Cesium has an ionization energy of 3.89 eV. The ionization energy of uranium is 6.19 eV.